DFT results

Q: What does r2SCAN give for PtCu [P4/mmm]?
A: The volume is 13.5 Å³ per atom.

Q: What does r2SCAN+rVV10 give for InKFr₂As₂ [Ibam]?
A: The volume is 36.8 Å³ per atom.

Q: What does r2SCAN+U give for SnMn₄O₈ [C2/m]?
A: The volume is 12.2 Å³ per atom.

Task: estimate the r2SCAN-L result for silver tantalate [C2/m].
Answer: volume 14.4 Å³ per atom
In the lab, AgTaO3 (R3c) shows a volume of 12.10 Å³/atom (diffraction).